Computed values

ordered Ba1.5Sr1.5Pd2 (Amm2); r2SCAN; heat of formation -0.48 eV per atom
Ca6Ga2Bi intermetallic (Immm); r2SCAN; heat of formation -0.53 eV per atom
lutetium nickel carbide (LuNiC2) (Amm2); PBE0; heat of formation -0.36 eV per atom
zinc gallium tin nitride (ZnGa2SnN4) (I-42m); PBEsol; heat of formation -0.30 eV per atom
triclinic RuP4; OFR2; heat of formation -0.49 eV per atom
thallium radium selenide (Tl4RaSe7) (Pmn21); r2SCAN; heat of formation -0.60 eV per atom
sodium tin oxide (Na8Sn4O11) (P1); r2SCAN; heat of formation -1.80 eV per atom
manganese aluminum germanide (Mn3Al4Ge2) (Fdd2); r2SCAN; heat of formation -0.13 eV per atom
SOI2 (P21/m); PBEsol+D3; heat of formation -0.61 eV per atom
AlGaIn2Sb2P2 (P1); PET-OMat-S (machine-learned potential); heat of formation -0.22 eV per atom
NiSe6Br2 (P-1); MS1 (remark: doubtful: it includes the strain energy of another functional's geometry); heat of formation -0.13 eV per atom
α-ThC2 (C2/c); HSE06+D3; heat of formation -0.31 eV per atom; vs experiment: formation enthalpy -122.2 kJ/mol (monoclinic, 298 K)
CaNb2O11P2 (C2/c); r2SCAN; heat of formation -2.85 eV per atom
sodium manganese vanadium sulfide (Na2MnV2S6) (C2/m); r2SCAN; heat of formation -1.19 eV per atom
C14H18ClNO3 (P-1); r2SCAN+rVV10; heat of formation -0.25 eV per atom
KLiMoO4·H2O (Pbca); r2SCAN; heat of formation -1.94 eV per atom
Al3Se2S2 (C2/m); r2SCAN; heat of formation -0.90 eV per atom
chalcopyrite AlAgTe2; HSE06+D3; heat of formation -0.39 eV per atom
Pt2MnAl intermetallic (P4/mmm); r2SCAN; heat of formation -0.93 eV per atom
lanthanum indium germanide (La2InGe) (P4/mmm); HSE06 (remark: doubtful: it includes the strain energy of another functional's geometry); heat of formation -0.71 eV per atom
tantalum aluminum carbide (Ta2AlC) (R3m); r2SCAN+D3(BJ)-ATM+SOC (remark: doubtful: it includes the strain energy of another functional's geometry); heat of formation -0.61 eV per atom
WIr2Zn intermetallic (P4/mmm); r2SCAN; heat of formation -0.34 eV per atom
GeSe2 (P41212); PET-MAD-S 1.6 (machine-learned potential) (remark: doubtful: it includes the strain energy of another functional's geometry); heat of formation -0.25 eV per atom; vs experiment: GeSe2 (P21/c): formation enthalpy -102 kJ/mol, or -0.353 eV per atom (by combustion calorimetry in fluorine)
Ga4SiO8 (C2/m); r2SCAN; heat of formation -2.24 eV per atom